r²SCAN shifted to the HSE06 gap + SOC gives Zn₂PAt [I4̄2d, tetragonal] a refractive index extrapolated to infinite wavelength of 2.73, an electronic dielectric constant of 7.47, a 589 nm refractive index of 3.06, a long-wavelength refractive-index anisotropy of 0.068, a birefringence Δn at 589 nm of 0.108 and a photon energy hν at the 1 per micron onset of direct absorption of 1.86 eV.
r²SCAN+rVV10 shifted to the HSE06 gap predicts that SbH₂Cl₆ [C2/c, monoclinic] has a refractive index extrapolated to infinite wavelength of 2.02, an electronic dielectric constant of 4.07, a 589 nm refractive index of 2.04, a long-wavelength refractive-index anisotropy of 0.115, a birefringence Δn at 589 nm of 0.166 and a photon energy hν at the 1 per micron onset of direct absorption of 0.92 eV.
r²SCAN+U shifted to the HSE06 gap gives ZnFeF5·2H2O [Imma] a refractive index extrapolated to infinite wavelength of 1.50, an electronic dielectric constant of 2.25, a 589 nm refractive index of 1.51, a long-wavelength refractive-index anisotropy of 0.025, a birefringence Δn at 589 nm of 0.024 and a constringence of 48.
r²SCAN shifted to the HSE06 gap gives Na2Ba2B10O17(OH)2 [C2] a refractive index extrapolated to infinite wavelength of 1.62, an electronic dielectric constant of 2.63, a 589 nm refractive index of 1.63, a long-wavelength refractive-index anisotropy of 0.024, a birefringence Δn at 589 nm of 0.025 and a constringence of 82.
r²SCAN shifted to the HSE06 gap gives KLiAgPS₄ [I4̄, tetragonal] a refractive index extrapolated to infinite wavelength of 2.15, an electronic dielectric constant of 4.61, a 589 nm refractive index of 2.23, a long-wavelength refractive-index anisotropy of 0.072, a birefringence Δn at 589 nm of 0.079 and a constringence of 19.
r²SCAN shifted to the HSE06 gap + SOC gives Rb₂PbBr₄ [Pbam, orthorhombic] a refractive index extrapolated to infinite wavelength of 1.87, an electronic dielectric constant of 3.51, a 589 nm refractive index of 1.95, a long-wavelength refractive-index anisotropy of 0.046, a birefringence Δn at 589 nm of 0.058 and a constringence of 15.
r²SCAN+U+rVV10 shifted to the HSE06 gap gives CsTlFeBr4 [P21/m] a refractive index extrapolated to infinite wavelength of 1.89, an electronic dielectric constant of 3.58, a 589 nm refractive index of 1.95, a long-wavelength refractive-index anisotropy of 0.043, a birefringence Δn at 589 nm of 0.046 and a constringence of 23.
r²SCAN shifted to the HSE06 gap predicts that CaCeN₂ [I4₁/amd, tetragonal] has a refractive index extrapolated to infinite wavelength of 2.78, an electronic dielectric constant of 7.72, a 589 nm refractive index of 3.23, a long-wavelength refractive-index anisotropy of 0.134, a birefringence Δn at 589 nm of 0.105 and a photon energy hν at the 1 per micron onset of direct absorption of 2.32 eV.
r²SCAN+U shifted to the HSE06 gap gives Sr₂MnSbO₆ [I4/m, tetragonal] a refractive index extrapolated to infinite wavelength of 2.06, an electronic dielectric constant of 4.25, a 589 nm refractive index of 2.17, a long-wavelength refractive-index anisotropy of 0.039, a birefringence Δn at 589 nm of 0.004 and a photon energy hν at the 1 per micron onset of direct absorption of 2.82 eV.
r²SCAN shifted to the HSE06 gap predicts that Na3Mg2SbO6 [C2/m] has a refractive index extrapolated to infinite wavelength of 1.71, an electronic dielectric constant of 2.92, a 589 nm refractive index of 1.73, a long-wavelength refractive-index anisotropy of 0.038, a birefringence Δn at 589 nm of 0.040 and a constringence of 46.
r²SCAN shifted to the HSE06 gap predicts that SrZnUO₅ [C2/c, monoclinic] has a refractive index extrapolated to infinite wavelength of 1.95, an electronic dielectric constant of 3.79, a 589 nm refractive index of 2.00, a long-wavelength refractive-index anisotropy of 0.069, a birefringence Δn at 589 nm of 0.068 and a constringence of 27.
r²SCAN+rVV10 shifted to the HSE06 gap gives pyrite-type MgTe2 [Pa-3] a refractive index extrapolated to infinite wavelength of 2.93, an electronic dielectric constant of 8.60, a 589 nm refractive index of 3.46, a photon energy hν at the 1 per micron onset of direct absorption of 2.34 eV, a calculated absorption onset energy minus bandgap of 0.52 eV and a photon energy hν at the 10 per micron onset of direct absorption of 2.44 eV.
r²SCAN shifted to the HSE06 gap predicts that BaEu(OH)₂Cl₂ [P3m1, trigonal] has a refractive index extrapolated to infinite wavelength of 1.68, an electronic dielectric constant of 2.82, a 589 nm refractive index of 1.72, a long-wavelength refractive-index anisotropy of 0.007, a birefringence Δn at 589 nm of 0.010 and a photon energy hν at the 1 per micron onset of direct absorption of 3.15 eV.
r²SCAN shifted to the HSE06 gap gives CaYb(CN2)Br2 [Cm] a refractive index extrapolated to infinite wavelength of 1.92, an electronic dielectric constant of 3.70, a 589 nm refractive index of 1.99, a long-wavelength refractive-index anisotropy of 0.235, a birefringence Δn at 589 nm of 0.257 and a constringence of 13.
r²SCAN shifted to the HSE06 gap + SOC predicts that K₆U₅V₂O₂₃ [P2₁/c, monoclinic] has a refractive index extrapolated to infinite wavelength of 1.88, an electronic dielectric constant of 3.55, a 589 nm refractive index of 1.94, a long-wavelength refractive-index anisotropy of 0.082, a birefringence Δn at 589 nm of 0.087 and a constringence of 22.
r²SCAN shifted to the HSE06 gap gives SrCuGaF₆ [C2, monoclinic] a refractive index extrapolated to infinite wavelength of 1.49, an electronic dielectric constant of 2.21, a 589 nm refractive index of 1.50, a long-wavelength refractive-index anisotropy of 0.031, a birefringence Δn at 589 nm of 0.041 and a constringence of 36.
r²SCAN+rVV10 shifted to the HSE06 gap gives C₁₁H₈ClN₃O [P1̄, triclinic] a refractive index extrapolated to infinite wavelength of 1.87, an electronic dielectric constant of 3.51, a 589 nm refractive index of 1.95, a long-wavelength refractive-index anisotropy of 0.596, a birefringence Δn at 589 nm of 0.715 and a constringence of 13.
r²SCAN+rVV10 shifted to the HSE06 gap predicts that GeS [P3m1] has a refractive index extrapolated to infinite wavelength of 2.77, an electronic dielectric constant of 7.67, a 589 nm refractive index of 3.04, a long-wavelength refractive-index anisotropy of 0.253, a birefringence Δn at 589 nm of 0.259 and a photon energy hν at the 1 per micron onset of direct absorption of 2.78 eV. In the lab, GeS (Pnma) shows a refractive index of 3.267 (at 589 nm) and an electronic permittivity of 14.8 (along c).
r²SCAN+rVV10 shifted to the HSE06 gap predicts that C₁₀H₈Br₂HgN₂S₂ [C2/c, monoclinic] has a refractive index extrapolated to infinite wavelength of 1.88, an electronic dielectric constant of 3.54, a 589 nm refractive index of 1.94, a long-wavelength refractive-index anisotropy of 0.215, a birefringence Δn at 589 nm of 0.235 and a constringence of 20.
r²SCAN shifted to the HSE06 gap predicts that KMgH₂F [P4/mmm, tetragonal] has a refractive index extrapolated to infinite wavelength of 1.63, an electronic dielectric constant of 2.64, a 589 nm refractive index of 1.65, a long-wavelength refractive-index anisotropy of 0.075, a birefringence Δn at 589 nm of 0.086 and a constringence of 35.
r²SCAN+rVV10 shifted to the HSE06 gap predicts that Pd₃P₂Se₆S₂ [P3̄m1, trigonal] has a refractive index extrapolated to infinite wavelength of 2.74, an electronic dielectric constant of 7.51, a 589 nm refractive index of 3.13, a long-wavelength refractive-index anisotropy of 0.153, a birefringence Δn at 589 nm of 0.130 and a photon energy hν at the 1 per micron onset of direct absorption of 2.35 eV.
r²SCAN+rVV10 shifted to the HSE06 gap gives Cs₃P₇ [P4₁, tetragonal] a refractive index extrapolated to infinite wavelength of 2.27, an electronic dielectric constant of 5.14, a 589 nm refractive index of 2.43, a long-wavelength refractive-index anisotropy of 0.014, a birefringence Δn at 589 nm of 0.013 and a constringence of 9.0.
r²SCAN shifted to the HSE06 gap gives Na₄PbCl₆ [Cmcm, orthorhombic] a refractive index extrapolated to infinite wavelength of 1.76, an electronic dielectric constant of 3.11, a 589 nm refractive index of 1.80, a long-wavelength refractive-index anisotropy of 0.053, a birefringence Δn at 589 nm of 0.058 and a constringence of 29.
r²SCAN shifted to the HSE06 gap gives mullite-type Bi₂Ga₂Al₂O₉ a refractive index extrapolated to infinite wavelength of 1.98, an electronic dielectric constant of 3.92, a 589 nm refractive index of 2.02, a long-wavelength refractive-index anisotropy of 0.026, a birefringence Δn at 589 nm of 0.028 and a constringence of 31.
r²SCAN+U shifted to the HSE06 gap predicts that Li₃CoO₃ [P1̄, triclinic] has a refractive index extrapolated to infinite wavelength of 1.90, an electronic dielectric constant of 3.60, a 589 nm refractive index of 1.97, a long-wavelength refractive-index anisotropy of 0.220, a birefringence Δn at 589 nm of 0.260 and a constringence of 15.
r²SCAN+U shifted to the HSE06 gap predicts that Cu₆MoO₈ [Pm3̄, cubic] has a refractive index extrapolated to infinite wavelength of 2.69, an electronic dielectric constant of 7.26, a 589 nm refractive index of 3.04, a photon energy hν at the 1 per micron onset of direct absorption of 2.77 eV, a calculated absorption onset energy minus bandgap of 0.25 eV and a photon energy hν at the 10 per micron onset of direct absorption of 2.77 eV.
r²SCAN+rVV10 shifted to the HSE06 gap predicts that Na2LiY3Se6 [C2/m] has a refractive index extrapolated to infinite wavelength of 2.38, an electronic dielectric constant of 5.67, a 589 nm refractive index of 2.53, a long-wavelength refractive-index anisotropy of 0.113, a birefringence Δn at 589 nm of 0.153 and a constringence of 11.
r²SCAN shifted to the HSE06 gap predicts that K₃Ta₂AsS₁₁ [Cc, monoclinic] has a refractive index extrapolated to infinite wavelength of 2.35, an electronic dielectric constant of 5.50, a 589 nm refractive index of 2.52, a long-wavelength refractive-index anisotropy of 0.210, a birefringence Δn at 589 nm of 0.288 and a constringence of 8.3.
r²SCAN+rVV10 shifted to the HSE06 gap predicts that C₂₆H₃₁NO₄ [P1, triclinic] has a refractive index extrapolated to infinite wavelength of 1.71, an electronic dielectric constant of 2.93, a 589 nm refractive index of 1.75, a long-wavelength refractive-index anisotropy of 0.139, a birefringence Δn at 589 nm of 0.157 and a constringence of 30.
r²SCAN shifted to the HSE06 gap gives Cs(NH₃)NH₂ [Pnma, orthorhombic] a refractive index extrapolated to infinite wavelength of 1.63, an electronic dielectric constant of 2.65, a 589 nm refractive index of 1.65, a long-wavelength refractive-index anisotropy of 0.060, a birefringence Δn at 589 nm of 0.077 and a constringence of 33.
r²SCAN+U+rVV10 shifted to the HSE06 gap predicts that CsBiMnCl₆ [P312, trigonal] has a refractive index extrapolated to infinite wavelength of 1.78, an electronic dielectric constant of 3.15, a 589 nm refractive index of 1.82, a long-wavelength refractive-index anisotropy of 0.032, a birefringence Δn at 589 nm of 0.038 and a constringence of 25.
r²SCAN shifted to the HSE06 gap gives NASICON-type lithium indium phosphate [R3̄, rhombohedral] a refractive index extrapolated to infinite wavelength of 1.61, an electronic dielectric constant of 2.58, a 589 nm refractive index of 1.62, a long-wavelength refractive-index anisotropy of 0.008, a birefringence Δn at 589 nm of 0.009 and a constringence of 68.